formula & space group & functional & result & experiment \\
\hline
ScGa & P4/mmm & BEEF-vdW & volume per atom 19.0 Å^3/atom & ScGa (Cmcm): volume 19.98 Å³/atom (diffraction) \\
NiGaSi2 & P3m1 & r2SCAN+rVV10 & density 4.98 g/cm3; energy relative to the most stable decomposition products 45 meV atom⁻¹; E_coh 4.64 eV/atom; DOS(EF) 0.23 per eV per atom & - \\